Q: What does LAK give for CuLaOTe [P4/nmm, No. 129]?
A: The calculated minimum direct energy gap is 1.63 eV.
In the lab, it shows a band gap of 2.4 eV (powder, optical measurement).

Task: estimate the hybrid DFT (HSE06) result for Sr3Cu3P4O16 [P2_1/c, No. 14].
Answer: calculated minimum direct energy gap 3.95 eV

Task: estimate the hybrid DFT (HSE06) result for SrB2H8 [Pbcn, No. 60].
Answer: calculated minimum direct energy gap 7.26 eV and calculated band gap in the presence of spin-orbit coupling 7.11 eV

Task: estimate the hybrid DFT (HSE06) result for ScCo2CsCl8 [C2/m, No. 12].
Answer: calculated minimum direct energy gap 4.26 eV

Q: What does hybrid DFT (HSE06) give for UCdBa2O6 [C2/m, No. 12]?
A: The calculated minimum direct energy gap is 3.64 eV, the calculated band gap in the presence of spin-orbit coupling is 3.35 eV and the calculated direct gap E_g,dir with spin-orbit coupling included is 3.36 eV.

Task: estimate the hybrid DFT (HSE06) result for MgLiPO4 [Pnma, No. 62].
Answer: calculated minimum direct energy gap 7.67 eV

Task: estimate the hybrid DFT (HSE06) result for VRhO4 [P2/c, No. 13].
Answer: calculated minimum direct energy gap 1.00 eV

Q: What does r2SCAN+rVV10 give for Ca4AsCl5 [C2/m, No. 12]?
A: The calculated minimum direct energy gap is 2.04 eV.

Task: estimate the DFT (r2SCAN) result for Ag3Ce2NaS6 [C2/m, No. 12].
Answer: calculated minimum direct energy gap 0.72 eV

Q: What does hybrid DFT (HSE06) give for HfLiRbO3 [C2/c, No. 15]?
A: The calculated minimum direct energy gap is 5.93 eV.

Task: estimate the hybrid DFT (HSE06) result for BiLi2SbSe4 [P2/m, No. 10].
Answer: calculated minimum direct energy gap 1.29 eV, calculated band gap in the presence of spin-orbit coupling 0.88 eV and calculated direct gap E_g,dir with spin-orbit coupling included 0.88 eV

Task: estimate the hybrid DFT (HSE06) result for AgVTeO5 [P21/c].
Answer: calculated minimum direct energy gap 3.86 eV

Task: estimate the r2SCAN+U result for TiCuO3 [P2_1/c, No. 14].
Answer: calculated minimum direct energy gap 1.95 eV

Q: What does DFT (r2SCAN) give for Sr6YRhB6O18 [R-3, No. 148]?
A: The calculated minimum direct energy gap is 2.81 eV.

Q: What does hybrid DFT (HSE06) give for FrBeCl3 [C2/m]?
A: The calculated minimum direct energy gap is 7.06 eV, the calculated band gap in the presence of spin-orbit coupling is 6.94 eV and the calculated direct gap E_g,dir with spin-orbit coupling included is 7.00 eV.

Q: What does hybrid DFT (HSE06) give for K3NpSb2Te6 [C2/m]?
A: The calculated minimum direct energy gap is 2.00 eV.

Q: What does hybrid DFT (HSE06) give for Ba2MnTaO6 [I4/mmm]?
A: The calculated minimum direct energy gap is 2.90 eV and the calculated band gap in the presence of spin-orbit coupling is 2.54 eV.

Q: What does hybrid DFT (HSE06) give for RbBrF6 [R-3m, No. 166]?
A: The calculated minimum direct energy gap is 5.20 eV, the calculated band gap in the presence of spin-orbit coupling is 4.93 eV and the calculated direct gap E_g,dir with spin-orbit coupling included is 4.96 eV.

Task: estimate the hybrid DFT (HSE06) result for LT-PtTiGe.
Answer: calculated minimum direct energy gap 2.55 eV and calculated band gap in the presence of spin-orbit coupling 1.52 eV

Q: What does hybrid DFT (HSE06) give for BiEuRa2O6 [R-3, No. 148]?
A: The calculated minimum direct energy gap is 3.47 eV.

Q: What does hybrid DFT (HSE06) give for MoTiO4F2 [P1, No. 1]?
A: The calculated minimum direct energy gap is 4.05 eV.

Q: What does hybrid DFT (HSE06) give for AlGaTl2Te4 [I-42m, No. 121]?
A: The calculated minimum direct energy gap is 0.96 eV.

Q: What does hybrid DFT (HSE06) give for Ga2Fe2Bi2O9 [Pbam, No. 55]?
A: The calculated minimum direct energy gap is 3.18 eV and the calculated band gap in the presence of spin-orbit coupling is 3.15 eV.

Q: What does hybrid DFT (HSE06) give for BaLiB3S6 [Cc, No. 9]?
A: The calculated minimum direct energy gap is 3.95 eV and the calculated band gap in the presence of spin-orbit coupling is 3.83 eV.

Q: What does hybrid DFT (HSE06) give for ReCaBaN3 [P6_3/mmc, No. 194]?
A: The calculated minimum direct energy gap is 3.61 eV, the calculated band gap in the presence of spin-orbit coupling is 3.32 eV and the calculated direct gap E_g,dir with spin-orbit coupling included is 3.55 eV.

Task: estimate the hybrid DFT (HSE06) result for Ra3P2S8 [P-3m1, No. 164].
Answer: calculated minimum direct energy gap 3.12 eV, calculated band gap in the presence of spin-orbit coupling 3.12 eV and calculated direct gap E_g,dir with spin-orbit coupling included 3.12 eV

Task: estimate the hybrid DFT (HSE06) result for C8H24AsInSi2 [P-1, No. 2].
Answer: calculated minimum direct energy gap 4.78 eV and calculated band gap in the presence of spin-orbit coupling 4.74 eV

Q: What does hybrid DFT (HSE06) give for Pb2HfO4 [Pbam]?
A: The calculated minimum direct energy gap is 3.13 eV.

Task: estimate the hybrid DFT (HSE06) result for Tl2PbThSe4 [P2/m].
Answer: calculated minimum direct energy gap 1.85 eV, calculated band gap in the presence of spin-orbit coupling 1.17 eV and calculated direct gap E_g,dir with spin-orbit coupling included 1.58 eV

Task: estimate the r2SCAN+U+rVV10 result for CuNa2Br4 [C2/m, No. 12].
Answer: calculated minimum direct energy gap 1.25 eV

Q: What does hybrid DFT (HSE06) give for Nb2NiO6 [P-1, No. 2]?
A: The calculated minimum direct energy gap is 4.20 eV.
When Nb2NiO6 (columbite-type orthorhombic, Pbcn) is measured, the band gap is 2.2 eV.

Task: estimate the GW (G0W0@r2SCAN) result for Rb2TeSe2 [Cmc2_1, No. 36].
Answer: calculated minimum direct energy gap 1.94 eV, QP weight at the VBM 0.74, QP renormalization factor Z_CBM 0.76, calculated band gap in the presence of spin-orbit coupling 1.81 eV and calculated direct gap E_g,dir with spin-orbit coupling included 1.89 eV